DFT results

Q: What does r2SCAN+D4 give for P4O7 (tetraphosphorus heptaoxide) [Cc]?
A: The magnetic moment is 0.0 μ_B/atom.

Q: What does HSE03 give for Cs2SnBrClI4 [I4mm] (+1.5% biaxial strain in the (001) plane)?
A: The calculated energy band gap is 1.2 eV.

Q: What does optB88-vdW give for L12 ZrAl3 [Pm-3m]?
A: The average DOS within approximately ±0.2 eV of the Fermi level is 0.459 states/eV per atom and the mean Fermi speed is 6.955 10⁵ m/s.

Q: What does r2SCAN, averaged at 300 K give for Cd3In2Te6 [R3]?
A: The average effective mass of holes is 1.143 mₑ.

Task: estimate the PET-OMat-S (machine-learned potential) result for Ru2ZnSn [P4/mmm].
Answer: elastic stiffness constant C44 82.04 GPa, Γ-point frequency of the computational cell's topmost phonon branch 203.1 1/cm, Poisson's ratio (Voigt–Reuss–Hill average) 0.313, aggregate compressional wave velocity VP 5.098 km s⁻¹, aggregate shear-wave velocity VS 2.660 km s⁻¹ and ΘD (elastic) 356.7 K

Task: estimate the HSE06 hybrid DFT result for CsCo2NbS6 [C2].
Answer: calculated energy band gap 1.4 eV

Task: estimate the r2SCAN meta-GGA result for Zr5Sn3B [P6_3/mcm].
Answer: decomposition energy (negative if stable) -32 meV atom⁻¹ and DOS(EF) 0.54 per eV per atom

Task: estimate the MACE-MPA-0+D3(BJ) (machine-learned potential) result for an isolated sheet of Re3S4Cl [P-1] (1 layer).
Answer: cleavage energy 0.5 J m⁻²

Task: estimate the DFT (PBEsol) result for Hf2ZrSnH8 [R-3m] (2 + 2 superlattice).
Answer: heat of formation -0.3 eV per atom

Experimentally, HfGeTe4 (Cmc21) has a band gap of 0.6 eV (UV-vis-NIR absorption).
Task: estimate the G0W0 with spin-orbit coupling result for HfGeTe4 [Pmn2_1].
Answer: calculated energy band gap 1.0 eV

Task: estimate the GFN1-xTB (tight binding) result for C (carbon) [Fd-3m] (+1.6% biaxial strain in the (001) plane, other dimensions held).
Answer: total energy per atom referenced to zero strain 11.43 meV atom⁻¹ and average in-plane normal stress (+ tensile, − compressive) 19.93 GPa

Task: estimate the HSE06 hybrid DFT result for NaVMoO6 [P3].
Answer: calculated minimum vertical gap between the valence and conduction bands 4.38 eV

Q: What does r2SCAN meta-GGA give for PdIn2Te4 [I4/m]?
A: The theoretical density is 5.98 g/cc, the decomposition energy (negative if stable) is 24 meV atom⁻¹ and the crystal binding energy relative to isolated atoms is 2.98 eV per atom.

Q: What does PBEsol+DMFT at 600 K with a fixed double counting, paramagnetic give for Sm2VRh3Si4 [C222] (double counting: fixed, kelvin: 600) (remark: 4f levels left out; 4f moments left out)?
A: The DMFT spectral gap in the paramagnetic state is 0.0 eV, the DMFT mass renormalization is 1.7, the DMFT Sommerfeld coefficient Cel/T per formula unit is 31.6 mJ/(mol K²), the local magnetic moment at long times in dynamical mean-field theory is 1.2 μ_B and the instantaneous on-site magnetic moment m_inst (DMFT) is 2.23 μ_B.

In experiments on PdSb (P63/mmc), the band gap is 0 eV (B8_1, a metal, no gap).
Q: What does LAK give for sudburyite (PdSb) [P63/mmc]?
A: The calculated energy band gap is 0.0 eV.

Task: estimate the PET-OMAD-S (machine-learned potential) result for Ga4Sb3P [P-43m].
Answer: aggregate compressional wave velocity VP 4.192 km s⁻¹, aggregate shear-wave velocity VS 2.364 km s⁻¹ and ΘD (elastic) 263.7 K